We ran DFT-r2SCAN on ScSb$_{3}$Se$_{4}$Te$_{2}$ in Cm, #8 (remark: doubtful: it includes the strain energy of another functional's geometry) and found that its formation energy from the elements is -0.60 eV/atom.
When In$_{2}$MoO$_{6}$ in Pbcn, #60 is calculated with r2SCAN+rVV10, the formation energy from the elements is -1.98 eV/atom.
We ran DFT-r2SCAN on ScAl$_{3}$ (scandium trialuminide) in P6$_{3}$/mmc, #194 and found that its formation energy from the elements is -0.43 eV/atom. Experiment gives ScAl3 (L12 ordered cubic, Pm-3m) a formation enthalpy of -174 kJ/mol (300 K).
We ran r2SCAN+D3(BJ) on CuC4N3 in Ima2 (remark: doubtful: it relaxed to a cell whose proportions differ from the given one's by over 8%) and found that its formation energy from the elements is 0.39 eV/atom.
When HgCl2 in Pnma is calculated with SCAN, the formation energy from the elements is -0.76 eV/atom. When it is measured, the formation enthalpy is -224.3 kJ/mol (298.15 K).
When Ba$_{4}$YCo$_{3}$O$_{12}$ in C2/m, #12 is calculated with DFT-r2SCAN, the formation energy from the elements is -2.32 eV/atom.
When Y$_{3}$Mg$_{4}$ in I4/mmm, #139 is calculated with DFT-r2SCAN, the formation energy from the elements is -0.05 eV/atom.
When ordered HfSn$_{0.5}$Si$_{0.5}$O$_{4}$ in I$\bar{4}$m2, #119 is calculated with WC (remark: doubtful: it includes the strain energy of another functional's geometry), the formation energy from the elements is -2.77 eV/atom.